## MoSi4Ti (Amm2)
DFT (LDA) results
density of states within about 0.2 eV of the Fermi level: 0.574 states/eV per atom

## CGeSiSn (Pmm2)
AM05 results
volume: 18 Å³ per atom

## alpha-GeTe (R3m)
PW91 results
calculated band gap: 0.6 eV
lab value: optical gap = 0.8 eV (crystalline, approximate absorption edge, probably Burstein-shifted above the true gap)

## AsCuO6Sr2 (Fm-3m), cell parameters taken from Sr2CuSbO6
DFT-PBEsol results
density of states within about 0.2 eV of the Fermi level: 0.753 states/eV per atom

## double perovskite Ba2LuNbO6
r²SCAN, of the electrons alone, at long wavelengths results
refractive index: 2.132
birefringence: 0.000

## LiCa2N (P-3m1)
DFT-r2SCAN results
energy above competing phases: 29 meV/atom
states at Fermi level: 0.34 per eV per atom

## BaO5PdY2 (P4/mbm)
r²SCAN+rVV10 results
energy of formation: -3.0 eV per atom

## hexagonal close-packed Sn
DFT-PBEsol results
resistivity times mean free path, ρλ (along c): 6.590 10⁻¹⁶ Ω m²
energy relative to the β-tin structure: 25.33 meV/atom

## alpha-As2Te3, 2D sheet, 1-layer slab
SevenNet-l3i5+D3(BJ) (machine-learned potential) results
cleavage energy: 0.4 J/m²

## MoW (P4/nmm)
DFT-PBE results
calculated band gap: 0.0 eV

## Cs2O (Pbcn)
DFT-PBE results
density: 4.52 g/cm³
energy above competing phases: 74 meV/atom
cohesive energy: 2.42 eV/atom
lab value: Cs2O (R-3m): cohesive energy = 179 kcal/mol (298 K); Cs2O (hexagonal, R-3m): density = 4.65 g/cm³ (298 K)

## fluorite CdF2 (Fm-3m), (001) biaxial strain, ε = -1.6%
PET-OMat-S (machine-learned potential) results
mean lattice thermal conductivity at 300 K: 3.489 W/(m K)
lattice thermal conductivity across the c axis at 300 K: 3.434 W/(m K)
lattice thermal conductivity along the c axis at 300 K: 3.599 W/(m K)
mean lattice thermal conductivity at 300 K with a single isotope of each element: 3.496 W/(m K)
lab value: unstrained CdF2 (Fm-3m): thermal conductivity = 4.3 W/(m K) (300 K), thermal conductivity = 4.4 W/(m K) (300 K, steady-state longitudinal heat flow)

## Br3RbSn (R3c)
DFT-HSE06 results
calculated band gap: 2.7 eV

## Ru2CuNi (P3m1)
MACE-MPA-0 (machine-learned potential) results
lowest optical phonon at the zone centre (negative if imaginary): 95.34 cm⁻¹

## F2MnNa2O4S (P-1)
DFT-r2SCAN results
lead of parallel spins over the best other order: -10 meV per magnetic atom

## wurtzite AlAs (P63mc)
DFT (LDA) results
hole mass (harmonic mean over directions): 0.279 m_e

## F6Mn2V (R3)
r²SCAN+U results
energy of formation: -2.9 eV per atom

## Cl2IK (Pnma)
r²SCAN+rVV10 results
highest vibration at Γ, without the longitudinal shift: 274 cm⁻¹
strongest Raman line between 120 and 400 cm⁻¹: 268 cm⁻¹
scattering efficiency of the strongest Raman line between 120 and 400 cm⁻¹: 3300.4 10⁻⁹ per cm and steradian
scattering efficiency of all the Raman lines between 120 and 400 cm⁻¹, longitudinal ones aside: 6389.5 10⁻⁹ per cm and steradian
share of the strongest Raman line between 120 and 400 cm⁻¹ in the spectrum's area: 40 %

## O5WZr (Cc)
DFT (LDA) results
energy of formation: -3.0 eV per atom

## Ba2GaInO5 (Imma)
Boltzmann equation in r²SCAN results
share of the lattice thermal conductivity that is tunnelling between modes at 300 K by the Boltzmann equation in r2SCAN: 26 %
mean lattice thermal conductivity at 300 K by the Boltzmann equation in r2SCAN: 1.73 W/(m K)

## Br4Cs3Rb (Pm-3m)
PET-OMAD-S (machine-learned potential) results
energy of formation: -1.9 eV per atom

## AlSc2 (P63/mmc)
vdW-DF-cx results
volume: 21 Å³ per atom

## AlMgRh2 (Fm-3m)
DFT-r2SCAN results
density: 7.75 g/cm³
energy above competing phases: -12 meV/atom
cohesive energy: 4.94 eV/atom
states at Fermi level: 0.27 per eV per atom

## BaF7Ni2 (R-3m)
r²SCAN+U results
energy of formation: -2.7 eV per atom

## IrOs3W (P21/m)
DFT-r2SCAN results
bulk modulus: 398 GPa

## CaC2O5 (Fdd2)
DFT-PBE results
calculated least direct gap: 5.08 eV

## Cl3MgSeTi (P21/m)
r²SCAN+U+rVV10 results
density: 3.14 g/cm³

## AuSbTe (Pca21)
r²SCAN+D4 results
volume: 29 Å³ per atom

## In2Sb2Se3Te3 (Imm2)
DFT-r2SCAN results
calculated band gap: 0.0 eV

## chalcopyrite CuGaTe2 (110) surface, 8.5 Å thin film
DFT-r2SCAN results
surface electron affinity: 3.8 eV

## Ag2S (Pn-3m)
PW91 results
volume: 27 Å³ per atom
lab value: Ag2S (P21/c): volume = 18.93 Å³/atom (diffraction)

## V3GeN (Cmcm)
DFT-r2SCAN results
calculated band gap: 0.0 eV